Calculated properties

With DFT (r2SCAN), we obtain for NaSrLaF₆ (P3, no. 143) an ion-clamped dielectric constant (r²SCAN) of 2.34.

With DFT (r2SCAN), we obtain for AlPO₄ (Cm, no. 8) an ion-clamped dielectric constant (r²SCAN) of 2.48. When AlPO4 (P3221) is measured, the electronic permittivity is 2.32 (in the basal plane, optical value quoted from Weber's handbook).